DFT results

HSE06 run on ReC2O2I2 [No. 148] finished: calculated direct gap Eg^dir = 1.83 eV
HSE06 run on C14H30N2O14 [No. 2] finished: calculated direct gap Eg^dir = 6.27 eV, calculated SOC-corrected band gap = 6.23 eV
HSE06 run on C12H12Br4CuN2 [No. 2] finished: calculated direct gap Eg^dir = 3.18 eV
HSE06 run on MgCd2Te3 [No. 9] finished: calculated direct gap Eg^dir = 2.07 eV, calculated SOC-corrected band gap = 1.78 eV, ρ = 5.02 g/cm^3, E_hull (compound itself excluded from the hull) = 3 meV/atom
HSE06 run on NaPaP2 [R-3m] finished: calculated direct gap Eg^dir = 2.05 eV, calculated SOC-corrected band gap = 1.91 eV, calculated minimum direct band gap with spin-orbit coupling = 1.97 eV
PBE run on Cd4P2I3 [No. 61] finished: calculated direct gap Eg^dir = 1.41 eV
HSE06 run on NiSnTeO6 [No. 163] finished: calculated direct gap Eg^dir = 3.85 eV, calculated SOC-corrected band gap = 3.49 eV
HSE06 run on Rb3SmP2S8 [No. 4] (remark: 4f levels left out) finished: calculated direct gap Eg^dir = 3.15 eV
HSE06 run on CsUCl5 [No. 15] finished: calculated direct gap Eg^dir = 3.36 eV
HSE06 run on GdNbO4 [C2/c] finished: calculated direct gap Eg^dir = 5.37 eV; vs lab value: band gap 4.93 eV (monoclinic fergusonite, powder, UV-vis diffuse reflectance)
HSE06 run on AuSiP [No. 160] finished: calculated direct gap Eg^dir = 1.64 eV, calculated SOC-corrected band gap = 1.34 eV, calculated minimum direct band gap with spin-orbit coupling = 1.42 eV
HSE06 run on barium hexafluorohafnate [No. 166] finished: calculated direct gap Eg^dir = 9.30 eV, calculated SOC-corrected band gap = 9.30 eV, calculated minimum direct band gap with spin-orbit coupling = 9.30 eV
r2SCAN run on BaSc2O4 [C2/c] finished: calculated direct gap Eg^dir = 4.47 eV
B3LYP run on orthorhombic perovskite scandium aluminate finished: calculated direct gap Eg^dir = 6.89 eV
PBE+D3 run on NiSO4·H2O [No. 15] (remark: D3 may have made this false) finished: calculated direct gap Eg^dir = 1.76 eV
HSE06 run on KTbS2 [No. 166] (remark: 4f levels left out) finished: calculated direct gap Eg^dir = 3.95 eV
HSE06 run on CsRhMo2O8 [No. 164] finished: calculated direct gap Eg^dir = 3.62 eV, calculated SOC-corrected band gap = 3.43 eV
HSE06 run on V2Mo2O11 [No. 5] finished: calculated direct gap Eg^dir = 2.77 eV, calculated SOC-corrected band gap = 2.47 eV
r2SCAN+U run on sarcopside-type cobalt orthophosphate finished: calculated direct gap Eg^dir = 3.44 eV
HSE06 run on La2NiGaSe5 [No. 36] finished: calculated direct gap Eg^dir = 0.88 eV
HSE06 run on CsTlZn2Cl8 [No. 148] finished: calculated direct gap Eg^dir = 2.62 eV, calculated SOC-corrected band gap = 2.55 eV, calculated minimum direct band gap with spin-orbit coupling = 2.58 eV
HSE06 run on FrAs4O6Br [No. 191] finished: calculated direct gap Eg^dir = 4.59 eV, calculated SOC-corrected band gap = 4.21 eV, calculated minimum direct band gap with spin-orbit coupling = 4.57 eV
HSE06 run on Eu3BiO7 [No. 2] finished: calculated direct gap Eg^dir = 2.58 eV
HSE06 run on tantalum pentabromide [No. 12] finished: calculated direct gap Eg^dir = 2.97 eV, calculated SOC-corrected band gap = 2.81 eV, calculated minimum direct band gap with spin-orbit coupling = 2.84 eV